First-principles data

r2SCAN run on SrLaVO4 (space group Cmmm) finished: electronic DOS in a window of about ±0.4 eV centered on the Fermi energy = 0.190 states/eV per atom, spin polarisation near the Fermi level = 98.48 %, largest single-site spin moment (m_max) = 1.541 μ_B, ΔE vs. I4mm order = 3.792 meV/atom
HSE06 run on Sr2WO5 (space group Cmcm) finished: theoretical energy gap = 4.33 eV [lab value: Sr2WO5 (Pna21): band gap 4.0 eV (powder, UV-vis diffuse reflectance)]
r2SCAN run on SrCoOSe (space group P63mc) (remark: without LO-TO splitting) finished: highest phonon wavenumber at q = 0 (without LO–TO splitting) = 640 cm⁻¹
HSE06 run on VNiGa (space group P63/mmc), (11-20) surface, 4.1 Å film (remark: doubtful: it includes the strain energy of another functional's geometry) finished: surface formation energy = 1.79 J m-2
r2SCAN run on La3Pd7Ga2 (space group I4/mmm) finished: mean atomic volume = 20.2 Å3/atom
vdW-DF-cx run on Lu2PdAg (space group P4/mmm) finished: lowest optical phonon frequency at Γ (imaginary shown as negative) = 74.18 cm⁻¹
r2SCAN shifted to the HSE06 gap run on Pb8Cd(BO3)6 (space group R-3) finished: static index of refraction (electronic only) = 2.00, ε_inf = 3.99, refractive index at a wavelength of 589 nm = 2.06, optical anisotropy Δn in the long-wavelength limit = 0.079, optical birefringence at 589 nm = 0.091, Abbe number Vd = 24
r2SCAN run on Sc2NiPdGa4 (space group Amm2) finished: N_3d(EF) of Sc in states/(eV·Sc atom) = 0.69, N_3d(EF) of Ni in states/(eV·Ni atom) = 0.35, N_4d(EF) of Pd in states/(eV·Pd atom) = 0.14, N_4s(EF) of Ga in states/(eV·Ga atom) = 0.023, N_4p(EF) of Ga in states/(eV·Ga atom) = 0.24